Simulation summary

| crystal | space group | case | method | V/N [A^3/atom] | experimental value |
|---|---|---|---|---|---|
| Ba3CaN6Re2 | P-3m1, trigonal | - | DFT (r2SCAN) | 20.7 | - |
| alpha-dysprosium(III) sulfide | - | - | DFT (r2SCAN) | 21.5 | volume 21.38 Å³/atom (diffraction) |
| C4Nb2Ti3 | C2/m, monoclinic | -2.4% biaxial strain in the (010) plane | DFT (r2SCAN) | 11.3 | - |
| NaSe2Tl | R3m, rhombohedral | - | r2SCAN-L | 26.0 | - |
| Cl6CsSnY | P312, trigonal | - | DFT-PBEsol | 36.7 | - |
| NO3Sr2Ta | Immm, orthorhombic | - | PET-OMat-S (machine-learned potential) | 15.0 | - |
| C18H18N2O6 | P-1, triclinic | - | r2SCAN+rVV10 | 9.0 | volume 9.67 Å³/atom (90 K, diffraction) |
| Al2In4N3P3 | P3m1, trigonal | - | DFT (r2SCAN) | 18.6 | - |
| Co2CuNb3 | P4/mmm, tetragonal | - | DFT-PBEsol | 13.9 | - |
| La4Se3 | R-3m, rhombohedral | - | rev-vdW-DF2 | 30.6 | - |
| SrY1.5In0.5O4 | Pnma, orthorhombic | random solid solution | DFT (r2SCAN) | 14.3 | - |
| Ni7Hg | Fm-3m | - | MACE-MPA-0 (machine-learned potential) | 12.1 | - |